Calculated properties

When holes in SrGaAs (Pnma) is calculated with r2SCAN + spin-orbit coupling (remark: The undoped crystal's own electrons and holes change the coefficient by 10 μV/K or more up to 10²⁰ per cm³ at 300 K, up to 10²⁰ at 600 K and up to 10²⁰ at 900 K, and the second set's often at heavier doping and lower temperature too. Those values hang on the overlap, and on giving electrons and holes the same relaxation time. r2SCAN can close a real gap. HSE06 gives these bands no gap), the Seebeck coefficient (1e+18 cm⁻³ doping, 900 K) is 7 μV K⁻¹, the Seebeck coefficient (1e+19 cm⁻³ doping, 900 K) is 10 μV K⁻¹, the Seebeck coefficient (1e+20 cm⁻³ doping, 900 K) is 37 μV K⁻¹ and the Seebeck coefficient (1e+21 cm⁻³ doping, 900 K) is 43 μV K⁻¹.
We ran MACE-MPA-0 (machine-learned potential) on NaAlSe2 (I-42d) and found that its V/N is 26.6 A^3/atom. As measured, NaAlSe2 (C2/c) has a volume of 24.88 Å³/atom (diffraction).
We ran r2SCAN+rVV10 on K3Sc2InTe6 (C2/m) and found that its E_above_hull is 50 meV/atom, its cohesive energy Ec is 3.64 eV atom⁻¹, its D_calc is 4.62 g/cc and its spin-orbit-corrected formation energy per atom is -1.227 eV atom⁻¹.
We ran r2SCAN + spin-orbit coupling on CeMg2Si2-type BaPd2As2 (remark: The undoped crystal's own electrons and holes change the coefficient by 10 μV/K or more up to 10²¹ per cm³ at 300 K, up to 10²¹ at 600 K and up to 10²¹ at 900 K, and the second set's often at heavier doping and lower temperature too. Those values, of which some even have their sign reversed, hang on the overlap, and on giving electrons and holes the same relaxation time. r2SCAN can close a real gap) and found that its thermopower S (undoped, a direction, 300 K) is -4 μV K⁻¹, its thermopower S (undoped, a direction, 600 K) is -9 μV K⁻¹, its thermopower S (undoped, a direction, 900 K) is -12 μV K⁻¹, its thermoelectric power of the undoped crystal parallel to the c axis at 300 K is -22 μV K⁻¹, its thermoelectric power of the undoped crystal parallel to the c axis at 600 K is -27 μV K⁻¹ and its thermoelectric power of the undoped crystal parallel to the c axis at 900 K is -31 μV K⁻¹.
When La4Ir3Ge (Pmm2) is calculated with r2SCAN, the stiffness coefficient c11 is 111 GPa, the stiffness coefficient c12 is 66.1 GPa, the stiffness coefficient c13 is 78.8 GPa, the stiffness coefficient c22 is 116 GPa, the stiffness coefficient c23 is 78.7 GPa and the stiffness coefficient c33 is 103 GPa.
When Sn2HfSiO6 (R3) is calculated with LDA, the calculated band gap is 2.03 eV.
When TaPd2Ni (I4/mmm) is calculated with PBEsol+DMFT, the maximum long-time d-shell magnetic moment in the paramagnetic phase is 0.057 Bohr magnetons, the largest instantaneous d-shell magnetic moment is 1.007 Bohr magnetons and the effective mass enhancement is 1.149.
When Sr on the Ba site (Sr(Ba)) in K2NiF4-type Ba2ZrO4 (1 out of 10) is calculated with HSE06, the calculated widest band gap in the vicinity of the Fermi level is 4.634 eV and the calculated energy gap between occupied and unoccupied states is 4.634 eV.